Simulation summary

## DyAsS [Pnma]
r2SCAN results
remark: 4f moments left out
net magnetic moment μ: 0.0 μ_B/atom

## GaCsO2 [I-42d]
r2SCAN+rVV10 results
net magnetic moment μ: 0.0 μ_B/atom

## MnScO(AsO4) [C2/c]
r2SCAN+U results
net magnetic moment μ: 0.0 μ_B/atom

## Li2PdPt [P-6m2]
r2SCAN results
crystal density: 9.60 g/cc
energy relative to the most stable decomposition products: 2 meV per atom
cohesion energy: 3.76 eV/atom
DOS at E_F: 0.29 per eV per atom

## MgCuSb [Pnma]
r2SCAN results
formation energy per atom: -0.2 eV/atom

## Au (gold) [I4/mmm]
SevenNet-0 (machine-learned potential) results
remark: doubtful
V/N: 18 Å3/atom
experiment: Au (Fm-3m): volume 16.96 Å³/atom (diffraction)

## NbTiC2 [P4/mmm], (001)-oriented surface
r2SCAN results
surface formation energy: 1.6 J/m²

## LiScPb [F-43m], start: HSE06
GW (G₀W₀@HSE06) results
theoretical band gap: 1.1 eV

## OsY2 [I4/mcm], (110)-oriented surface
PBE results
surface formation energy: 1.1 J/m²

## Bi2O2S [P-3m1]
PET-OMAD-S (machine-learned potential) results
remark: without LO-TO splitting
highest phonon wavenumber at q = 0 (without LO–TO splitting): 382 1/cm

## RhCuF6 [R-3]
r2SCAN results
formation energy per atom: -1.8 eV/atom

## NiCl2 (nickel dichloride) [Imm2]
r2SCAN+U+rVV10 results
crystal density: 3.72 g/cc
energy relative to the most stable decomposition products: 114 meV per atom
experiment: NiCl2 (R-3m): density 3.51 g/cm³ (298 K)

## Tc7U4Si6 [Im-3m]
r2SCAN results
crystal density: 10.88 g/cc
energy relative to the most stable decomposition products: -82 meV per atom
cohesion energy: 6.11 eV/atom
DOS at E_F: 0.49 per eV per atom

## Os2W9C7 [R-3m]
r2SCAN results
crystal density: 17.07 g/cc
cohesion energy: 7.91 eV/atom
DOS at E_F: 0.345 per eV per atom

## LiInI4 (lithium tetraiodoindate) [I-4]
PBE results
crystal density: 3.65 g/cc
energy relative to the most stable decomposition products: -23 meV per atom
cohesion energy: 2.30 eV/atom

## Al2ScSbTe6 [Pm]
r2SCAN+D3 results
crystal density: 5.10 g/cc